First-principles data

GLLB-SC gives WSeS in No. 187 (2/2 SL) an effective mass of electrons of 0.43 m_0.
CHGNet 0.3.0+D3(BJ) (machine-learned potential) predicts that a freestanding sheet of GaInSSe (parallel-stacked bilayer with Se in the hollow position) has a bilayer E_bind per unit area of 0.415 J/m².
SevenNet-0 (machine-learned potential) predicts that BiMgIn in No. 129 has a lowest optical phonon frequency at Γ (imaginary shown as negative) of 11.01 cm^-1.
r²SCAN predicts that IrCeSb in No. 62 has a net spin moment of 0.00 μ_B/atom.
r²SCAN predicts that AlNiSc in No. 63 has a V/N of 15.4 Å^3/atom.
PBE predicts that CuO in No. 139 (non-spin-polarized) has an E_f of -0.41 eV/atom. When CuO (C2/c) is measured, the formation enthalpy is -155 kJ/mol (298 K, rounded value given as exercise data).
r2SCAN+D4 gives NOBrF6 in No. 1 a density ρ of 2.79 g/cm3.
r2SCAN+rVV10 gives TlPb4SbO6 in Cmm2 a B0 of 33 GPa.
r²SCAN gives Ba5Hf3Sb2O15 in Cm (no spin) a V/N of 14.9 Å^3/atom.
PBEsol gives VInO4 in No. 63 an E_f of -2.10 eV/atom.
r²SCAN gives LiNiSn2 in P-3m1 a theoretical bandgap of 0.00 eV.
PBEsol, quasi-harmonic to first order predicts that Rh2Te3 in No. 167 has a PBEsol mean coefficient of linear thermal expansion (CLTE) between 300 and 1000 K of 7.4 ppm/K, an average linear thermal expansion coefficient at 300 K (PBEsol) of 7.0 ppm/K and an average Grüneisen parameter at 300 K (PBEsol) of 1.28.
r2SCAN+rVV10 predicts that Zr6RuTe2 in P-62m has a flat-surface solar absorptance of 42 %, a localised surface plasmon Q factor (−ε1/ε2) for 1064 nm light of 0.00, a 1064 nm reflectivity of 60 %, a visible light transmission (VLT) at 10 nm film thickness of 21 %, a reflectance contrast between polarisations at 1064 nm of 8 points and a middle principal plasma frequency normalised by the highest of 0.41.
r²SCAN gives NiGeS in R3 a low-frequency dielectric constant of 34.8.
r2SCAN+rVV10 predicts that HgZn2Cl6 in C222 has a theoretical smallest valence-to-conduction band separation at the same k-point of 3.16 eV.
r²SCAN gives the (10-10) surface plane of SnKAs in No. 186 (d_slab = 7.1 Å) a surface electron affinity (EA) of 2.73 eV.
PBEsol gives GaInBP3 in No. 44 (remark: doubtful: the gap is so narrow that the bands may be inverted) a hole effective mass mh* harmonically averaged over directions of 0.206 m_0.
BLYP gives the neutral nitrogen vacancy (V_N) (next to 1 Si) in Sn3Si3N8 in No. 174 (28-site supercell, all Δμ = 0 relative to the elemental phases) (remark: doubtful: it includes the strain energy of another functional's geometry) a defect formation enthalpy ΔHf of 0.84 eV.
r²SCAN gives SrPtSn in Pnma a volume-normalized absorption cross-section of a small spherical particle in water, averaged over λ = 700–1350 nm of 7.3 μm² per μm³ and a volume-normalized absorption cross-section of a small spherical particle in water, averaged over λ = 400–700 nm of 21.7 μm² per μm³.
PET-OMat-S (machine-learned potential) gives Li4SeS in No. 166 (1/1 SL) a B0 of 38 GPa.
PBEsol predicts that B2 ScAg in Pm-3m (+1% uniaxial strain along [001]) has a basal-plane ρe-ph at 300 K of 21.64 micro-ohm cm, a ρph(300 K) along c of 22.31 micro-ohm cm, an EPC constant λ of 0.377, an electron MFP at 300 K of 4.915 nm and a lowest optical phonon frequency at Γ (imaginary shown as negative) of 176.4 cm^-1.
r2SCAN+rVV10 gives AlCaGeH in No. 156 a density ρ of 3.33 g/cm3, an energy relative to competing phases of -1 meV per atom and a cohesive energy of 3.65 eV/atom.
LDA gives a freestanding sheet of SnSSe in No. 12 (2 layers thick) a cleavage energy Ecl of 0.20 J/m².
r2SCAN+rVV10 gives RbGeICl2 in Cm a theoretical bandgap of 1.02 eV.
PBE predicts that Ba3BO3P in No. 194 has an E_f of -2.27 eV/atom.
r²SCAN predicts that TiDy4S6 in No. 12 (remark: 4f moments left out) has a net spin moment of 0.17 μ_B/atom.
r2SCAN+rVV10 predicts that W4RbS8 in No. 2 has an energy relative to competing phases of 44 meV per atom and a cohesive energy of 5.45 eV/atom.
r²SCAN predicts that InCu4Hf in No. 186 has a V/N of 14.4 Å^3/atom.
PBEsol predicts that laurite (RuS2) has an effective mass of electrons of 0.34 m_0.
r²SCAN predicts that Nb2TaTiC4 in No. 119 has a B0 of 309 GPa.
HSE06 predicts that the (11-20) surface of ZnGeN2 in R3m (6.4 Å film) has a theoretical bandgap of 1.69 eV. As measured, bulk ZnGeN2 (beta-NaFeO2-type orthorhombic, Pna21) has a band gap of 3.4 eV (powder, UV-vis diffuse reflectance).
r²SCAN gives MnFeAlB2 in Cmcm a maximum local magnetic moment of 1.79 μ_B, a Js of 0.00 T, an abs(P(EF)) of 0.0 % and an energy of the lowest non-ferromagnetic order relative to the ferromagnetic state of -82 meV per magnetic atom.